First-principles data

delafossite CuAlO2 (R-3m, rhombohedral), under biaxial strain of -0.5% in the (0001) plane | GGA-PBEsol (remark: doubtful) | c-axis lattice thermal conductivity at 300 K 75.97 W/m·K [measured: unstrained CuAlO2 (delafossite, R-3m): thermal conductivity = 3.5 W/(m K) (298 K, bulk material)]
ordered Ge0.5Si0.5C (R3m, rhombohedral), under biaxial strain of +2% in the (0001) plane | GGA-PBEsol (remark: doubtful) | c-axis lattice thermal conductivity at 300 K 101.9 W/m·K
Bi1 K1 S2 (R-3m, rhombohedral) | GGA-PBEsol (remark: doubtful) | c-axis lattice thermal conductivity at 300 K 1.387 W/m·K
layered LiCoO2 (R-3m), -1% biaxial strain in the (10-10) plane | GGA-PBEsol (remark: doubtful) | c-axis lattice thermal conductivity at 300 K 7.882 W/m·K [measured: unstrained LiCoO2 (R-3m): thermal conductivity = 4 W/(m K) (polycrystal, 280 K, steady-state)]
NaInO2 (R-3m), +0.5% uniaxial strain along [0001] | GGA-PBEsol (remark: doubtful) | c-axis lattice thermal conductivity at 300 K 4.482 W/m·K